First-principles data

Crystal  Space group  Case  Theory  Remark  Result  observed
Cl6 Hg1 Na2 Pb1  R3  -  PET-MAD-S 1.6 (machine-learned potential)  -  formation energy -1.47 eV/atom  -
AgTe2S  Cm  -  r2SCAN+rVV10  -  abs. cross section per particle volume (small sphere in water, 400–700 nm) 13 μm²/μm³; abs. cross section per particle volume (small sphere in water, 700–1350 nm) 3.3 μm²/μm³  -
BaCuO2  Cmcm  transition: Néel  HSE06 fit to orders, Monte Carlo  -  Néel temperature from HSE06 energy mapping 2 K  -
Al1 C1 Cr1 Sc2  P4/mmm  -  DFT (r2SCAN)  -  mean imaginary dielectric constant ε₂ due to interband transitions at wavelengths of 800 to 2500 nm 25  -
Cu2 Fe1 Na3 O6  C2/m  -  r2SCAN+U with independent particles and r2SCAN+U's gap, at long wavelengths  -  long-wavelength birefringence in the independent-particle approximation 0.476; n(0) (IPA) 2.60  -
PbFeO(BO3)  Pnma  -  HSE06+D3  -  local spin moment on Fe 3.98 μB  -
Al1 Cs1 Te2  C2/c  -  hybrid DFT (HSE06)  -  theoretical band-gap energy 2.83 eV  -
In2 Mg3 Se6  R3  mobile electrons  r2SCAN + SOC  -  Seebeck coefficient at 900 K and a carrier concentration of 1e+18 cm⁻³ -442 μV K⁻¹; Seebeck coefficient at 900 K and a carrier concentration of 1e+19 cm⁻³ -250 μV K⁻¹; Seebeck coefficient at 900 K and a carrier concentration of 1e+20 cm⁻³ -97 μV K⁻¹  -
Mg4STe3  Pmn21  Se substituting for S, 1 in 4  DFT (LDA)  doubtful: it includes the strain energy of another functional's geometry  substitutional energy 0.51 eV  -
tetragonal SRO327  -  (001) face, outermost layer O, subsurface Sr  DFT (r2SCAN)  -  vacuum work function 2.17 eV  -
Cmce LaOS(201) on Cmcm SnSe(010)  -  -  r2SCAN+rVV10  -  work of separation 0.57 J m-2; shortest nearest-neighbour distance across the interface 2.14 Å; dipole-induced potential shift at the interface -0.76 eV  -
ordered Mg<sub>0.25</sub>Zn<sub>0.75</sub>O  Cm  -  hybrid DFT (HSE06)  -  theoretical min. direct gap 3.08 eV; theoretical SOC-corrected band gap 3.07 eV  Mg0.25Zn0.75O (alloy, wurtzite, P63mc): band gap = 3.8 eV (film, 300 K, optical absorption)
Fe3Pt13  Amm2  -  phonons alone in PBEsol, with the spins held in order, at 300 K  -  phonon-limited electron mean free path at 300 K 6.4 nm; electron-phonon resistivity ρ<sub>e</sub>-ph at T = 300 K 28.18 μΩ cm  -
Hg7 Se6 Te1  R3m  at 2 GPa  HSE12  -  theoretical band-gap energy 0.00 eV  -
amorphous Ti<sub>0.65</sub>Pb<sub>0.19</sub>Nb<sub>0.16</sub>O<sub>1.89</sub>  -  -  r2SCAN+rVV10  a learned potential made the glass  density 5.14 g/cm^3  -
Li1 P1 S1 Se1  Pm  -  DFT (LDA)  -  Debye characteristic temperature from elastic data 357.8 K  -